DFT results

compound & symmetry & system & method & remark & result & observed \\
\hline
K(110) [Im$\bar{3}$m] grown on Bi$_2$Se$_3$O$_{10}$(11$\bar{1}$) [C2/c], lattice match 2 & - & - & r2SCAN+rVV10 & this method failed a lab check: work of separation & work of separation 1.85 J/m² & - \\
Ba$_2$OSe & Pmn2$_1$, No. 31 & barium-site cobalt (CoBa), 2a position with (x, y, z) = (0, 0.07, 0) & HSE06 hybrid DFT & further charges may be stable & transition level above valence band (+1/0) 0.05 eV; transition level below conduction band (+1/0) 2.85 eV; transition level above valence band (0/-1) 1.90 eV; transition level below conduction band (0/-1) 1.00 eV & - \\
BrCdS$_2$Sb & C2/m, No. 12 & - & HSE06 hybrid DFT & - & electronic permittivity 6.88; refractive index 2.62; birefringence 0.538; reflectance below the gap 0.201; electronic polarisability 20.0 Å³ per formula unit & - \\
barium erbium copper selenide BaErCuSe$_3$ & Cmcm, No. 63 & - & r2SCAN+rVV10 shifted to the HSE06 gap & 4f levels left out & calculated onset above band gap 0.76 eV; onset of direct absorption at 10 per μm 3.64 eV; direct absorption at 589 nm 0.022 per μm; efficiency of an ideal solar cell 0.5 μm thick by direct absorption 9.1 % & - \\
amorphous SiO$_2$ with a NiTi metal gate & - & - & r2SCAN with HSE06 band edges & a learned potential made the glass; doubtful & hole barrier 5.37 eV & - \\
CaF2 & Fm-3m & - & r2SCAN+rVV10 & - & net magnetic moment 0.00 μB per atom & - \\
intermetallic Sc$_3$Ru$_2$In$_3$ & P$\bar{6}$2m, No. 189 & - & r2SCAN meta-GGA & - & field gradient Vzz (Sc) 4.58 ×10²¹ V/m²; field gradient's asymmetry (Sc) 0.06; quadrupole coupling size (Sc) 24.4 MHz; highest NQR line (Sc) 5.22 MHz; field gradient Vzz (Ru) 6.35 ×10²¹ V/m²; field gradient's asymmetry (Ru) 0.00 & - \\
potassium lanthanum tin oxide KLaSn$_2$O$_6$ & Imm2, No. 44 & - & PBEsol+U & - & volume 13.3 Å³ per atom & - \\
manganese tantalum silicide Mn$_2$TaSi & Fm$\bar{3}$m, No. 225 & - & r2SCAN meta-GGA & - & largest atomic moment 0.65 μB; magnetisation 0.24 T; size of the spin polarisation at Fermi level 100 %; lead of parallel spins over the best other order 40 meV per magnetic atom & - \\
La$_2$BiO$_2$(103) [I4/mmm] grown on CuAlTe$_2$(110) [I$\bar{4}$2d] & - & - & r2SCAN+rVV10 & this method failed a lab check: work of separation & work of separation 0.77 J/m² & - \\
HLi$_4$N & I4$_1$/a, No. 88 & - & r2SCAN meta-GGA & - & hole mass (in the ab plane) 3.9 m_e; hole mass (along c) 2.2 m_e & - \\
intermetallic La$_2$Mg$_4$PdAg & Amm2, No. 38 & - & r2SCAN meta-GGA & - & plasma frequency 3.15 eV; rms Fermi velocity 4.36 ×10⁵ m/s; resistivity times mean free path 23.0 ×10⁻¹⁶ Ω m²; lowest plasma frequency 2.57 eV; highest plasma frequency 3.98 eV; resistivity times mean free path along best axis 15.0 ×10⁻¹⁶ Ω m² & - \\
calcium magnesium molybdenum nitride CaMgMo$_2$N$_4$ & P2$_1$/m, No. 11 & - & r2SCAN meta-GGA & - & volume 10.7 Å³ per atom & - \\
Zr3Zn3Al2 & Cmcm & - & r2SCAN meta-GGA & - & states at the Fermi level 0.60 per eV per atom & - \\
SiAs4Te8 & F-43m & - & HSE06 hybrid DFT & - & calculated band gap 0.67 eV & - \\
Bi3FeO6 & Cmc21 & - & r2SCAN+U & - & mean Bader basin volume (Bi) 18.6 Å³; mean Bader basin volume (Fe) 10.5 Å³; mean Bader basin volume (O) 14.7 Å³ & - \\
MgZnSe2 & P-4m2 & - & r2SCAN+rVV10 & - & shear modulus 21.8 GPa; Young's modulus 58.1 GPa; Poisson ratio 0.33; density 4.25 g/cm³; hydrostatic bulk modulus 58.5 GPa; universal anisotropy index 0.97 & - \\
CsTbS2 & P63/mmc & - & r2SCAN+rVV10 & - & bulk over shear modulus 1.69; longitudinal sound speed 4.07 km/s; transverse sound speed 2.34 km/s; mean sound speed 2.60 km/s; Debye temperature 253 K; minimum lattice thermal conductivity 0.52 W/(m K) & - \\
intermetallic SrCaMgZn & P4mm, No. 99 & - & r2SCAN meta-GGA & - & resistivity times mean free path along worst axis 15.8 ×10⁻¹⁶ Ω m² & - \\
ScAsTe & Pnma & (010) surface, 7.8 Å film & r2SCAN meta-GGA & - & surface energy 0.86 J/m² & - \\
GeO$_2$ & I4$_1$/amd, No. 141 & - & DFT-LDA & without LO-TO splitting & highest zone-center phonon frequency 814 cm⁻¹ & GeO2 (rutile-type, P42/mnm): highest zone-centre phonon = 873 cm⁻¹ (300 K, micro-Raman spectroscopy) \\
intermetallic Mg$_{14}$CrAl & Amm2, No. 38 & - & r2SCAN meta-GGA & - & field gradient Vzz (Cr) 0.78 ×10²¹ V/m²; field gradient's asymmetry (Cr) 0.19; quadrupole coupling size (Cr) 2.83 MHz; highest NQR line (Cr) 1.42 MHz; field gradient Vzz (Al) -0.39 ×10²¹ V/m²; field gradient's asymmetry (Al) 0.36 & - \\
Al2GeS & I-42d & - & r2SCAN meta-GGA & - & powder d 28.8 pm/V; largest d with pump and harmonic polarised alike 39.4 pm/V; Miller ratio 0.058 pm/V & - \\
intermetallic CaMg$_2$Pd$_2$ & I4/mmm, No. 139 & - & r2SCAN meta-GGA & - & nearest neighbours (Pd–Pd) 2.62 Å; nearest neighbours (Mg–Pd) 2.67 Å; nearest neighbours (Ca–Pd) 3.24 Å & - \\
amorphous Si$_{33.33}$O$_{66.67}$ (at.%) & - & silicon-site chromium (CrSi) & HSE06 hybrid DFT & this method missed its lab check; a learned potential made the glass; HSE06 spreads holes too much in silica; only 2 of 6 sites gave a value & standard deviation over sites of the vertical level above valence band (charge +1 to +2) 0.09 eV & - \\
intermetallic Co$_3$Ni$_{13}$ & Amm2, No. 38 & - & r2SCAN meta-GGA & - & elastic constant (C11) 358 GPa; elastic constant (C12) 131 GPa; elastic constant (C13) 166 GPa; elastic constant (C22) 389 GPa; elastic constant (C23) 139 GPa; elastic constant (C33) 362 GPa & - \\
DyRuSi & Pnma & neutral Dy vacancy, Dy-rich & r2SCAN meta-GGA & - & formation energy 3.55 eV & - \\
intermetallic MnCu$_8$ & I4/mmm, No. 139 & - & r2SCAN meta-GGA & not the ground state & lowest optical phonon at the zone centre (negative if imaginary) 135.2 cm⁻¹ & - \\
KN$_3$O$_{11}$Pu & C2/c, No. 15 & - & r2SCAN+U & - & mean Bader basin volume (K) 20.6 Å³; mean Bader basin volume (Pu) 14.3 Å³; mean Bader basin volume (N) 6.1 Å³; mean Bader basin volume (O) 15.5 Å³ & - \\
intermetallic CaLaPdAu(001) surface & Amm2, No. 38 & Ca termination above Au & r2SCAN meta-GGA & - & work function 2.59 eV & - \\
Nb10C7 & C2/m & - & r2SCAN meta-GGA & - & colour CIELAB (L*) 78; colour CIELAB (a*) -1; colour CIELAB (b*) 1; colour CIELAB (C*) 1 & - \\
Ca4Ta6O19 & I23 & - & r2SCAN meta-GGA & - & highest phonon frequency 843 cm-1; mean phonon frequency 351 cm-1; Debye temperature of the mean phonon frequency 673 K; widest phonon gap 93 cm-1; zero point energy 65.3 meV/atom; isochoric specific heat at 298 K 0.358 J/(g K) & - \\